First-principles data

formula, space group, system, method, V/N [Å³/atom], experiment
InAuCu2Sn8, I4/mmm, -, GGA-PBEsol, 24.5, -
Ni0.938Cu0.062O, #225, chemically disordered alloy, r²SCAN+U, 9.2, -
Tl4GeSiS6, P1, -, r²SCAN+rVV10, 26.1, -
GeSiCSn, #156, at p = 15 GPa, MS-B86bl, 16.6, -
Lu2Cr7N9, #12, -, HSE, 9.8, -
Rb2Pt(OH)6, #147, -, r²SCAN+rVV10, 10.9, -
Pt3In, Cmmm, -, r²SCAN, 16.3, Pt3In (Pm-3m): volume 15.86 Å³/atom (diffraction)
CaGe2P2, #12, -, rVV10, 21.9, -
Hf2Ni4ZnIn, #164, -, r²SCAN, 14.9, -
ordered In0.5Al0.5Te, #122, -, DFT-LDA, 30.4, -
YFeAl, #38, -, r²SCAN, 18.7, -
1T-rhodium ditelluride, -, -, optB86b-vdW, 24.1, RhTe2 (Pa-3): volume 22.27 Å³/atom (diffraction)